crystal, symmetry, case, method, result, experimental value
ThCr2Si2-type BaCu2S2, -, +2% (001) biaxial strain, PBEsol, a 3.916 Å; lattice parameter c 12.20 Å; volumetric mass density 5.831 g cm⁻³; average nearest-neighbor distance 2.550 Å; shortest Cu–neighbor distance in the first coordination shell 2.374 Å; longest center-to-vertex distance in the Cu coordination polyhedron 2.374 Å, unstrained BaCu2S2 (I4/mmm): a = 3.91 Å
tetragonal RuSn2, "I4/mcm, no. 140", -, r2SCAN+rVV10, volumetric mass density 9.68 g cm⁻³; energy relative to the most stable decomposition products 61 meV/atom; cohesive energy (E_coh) 4.68 eV atom⁻¹; DOS at the Fermi level 0.56 per eV per atom, -
orthorhombic Sr2ZrTiO6, "Pmm2, no. 25", -, PBEsol, average volume per atom 13 A^3/atom, -
rhombohedral InGaSe2, "R3m, no. 160", "two-dimensional crystal, 1 ML", LDA, energy of cleavage 0.2 J/m², -
rhombohedral RbSbCl6 (rubidium hexachloroantimonate(V)), "R-3, no. 148", -, HSE06, calculated min. direct gap 3.39 eV, -
trigonal YbMnZnSb2, "P3m1, no. 156", -, r²SCAN, average volume per atom 25 A^3/atom, -
tetragonal Na4AsI, "I41/amd, no. 141", -, r2SCAN+rVV10, magnetic moment per atom 0.0 Bohr magnetons per atom, -
rhombohedral AlBN2, "R3m, no. 160", +3% (0001) biaxial strain, MS2, average volume per atom 9 A^3/atom, -
triclinic Li2Ni3Al2O8, "P1, no. 1", -, r2SCAN+U, volumetric mass density 4.61 g cm⁻³; energy relative to the most stable decomposition products 31 meV/atom, -
Rb2B2Se7, C2/c, -, r2SCAN+rVV10, static dielectric constant 6, -
SrNi12B6, R-3m, -, PBEsol+DMFT at 600 K with a fixed double counting, "percentage of magnetic-ion-derived states at the poorer edge of the DMFT gap E_g, reported as 0 if E_g is zero or set by a wide band 0.0 %", -
Ho2BeO3(CO3), R32, -, r²SCAN, average volume per atom 12 A^3/atom, -